{"formula": "perovskite KZnF3", "sg": "Pm-3m", "experimental value": "volume = 13.29 Å³/atom (diffraction)", "xc": "r²SCAN, at 300 K with vibrations", "atomic volume [Å^3/atom]": 13.5}
{"formula": "AlBaP2O8", "sg": "No. 164", "xc": "DFT (LDA)", "atomic volume [Å^3/atom]": 12.9}
{"formula": "Fe2Se3O10", "sg": "No. 2", "xc": "r²SCAN+U", "atomic volume [Å^3/atom]": 14.0}
{"formula": "Rh3Y", "sg": "No. 166", "xc": "DFT (r2SCAN)", "atomic volume [Å^3/atom]": 17.1}
{"formula": "Sr2AsCl", "sg": "R-3m", "case": "+1% biaxial strain in the (0001) plane", "xc": "PBEsol+D3", "atomic volume [Å^3/atom]": 29.8}
{"formula": "Nb2Bi2BaO9", "sg": "No. 36", "xc": "DFT (r2SCAN)", "atomic volume [Å^3/atom]": 14.4}
{"formula": "VIrSi", "sg": "Pnma", "xc": "DFT (r2SCAN)", "atomic volume [Å^3/atom]": 14.0}
{"formula": "RbLiS", "sg": "F-43m", "experimental value": "RbLiS (P4/nmm): volume = 23.67 Å³/atom (diffraction)", "xc": "DFT (r2SCAN)", "atomic volume [Å^3/atom]": 30.0}
{"formula": "AgPdCaGe2", "sg": "No. 119", "xc": "DFT (r2SCAN)", "atomic volume [Å^3/atom]": 19.5}
{"formula": "L12 CuNi3", "xc": "DFT (r2SCAN)", "atomic volume [Å^3/atom]": 10.7}
{"formula": "C4H10N2O4", "sg": "No. 19", "case": "(001)-plane biaxial strain: -0.5%", "experimental value": "unstrained C4H10N2O4 (P212121): volume = 8.11 Å³/atom (diffraction)", "xc": "rVV10", "atomic volume [Å^3/atom]": 7.9}
{"formula": "Ag4AuZr", "sg": "No. 191", "xc": "DFT (PBEsol)", "atomic volume [Å^3/atom]": 17.6}
{"formula": "Ag5Ba3", "sg": "No. 63", "xc": "DFT (r2SCAN)", "atomic volume [Å^3/atom]": 31.5}
{"formula": "Rb2Ba2Mg7Ga4F24", "sg": "Fd-3m", "xc": "DFT (r2SCAN)", "atomic volume [Å^3/atom]": 13.6}
{"formula": "Sc6MnAs2", "sg": "P-62m", "xc": "DFT (r2SCAN)", "atomic volume [Å^3/atom]": 20.5}
{"formula": "La2Ni8SiGe", "sg": "Immm", "xc": "DFT (PBEsol)", "atomic volume [Å^3/atom]": 14.1}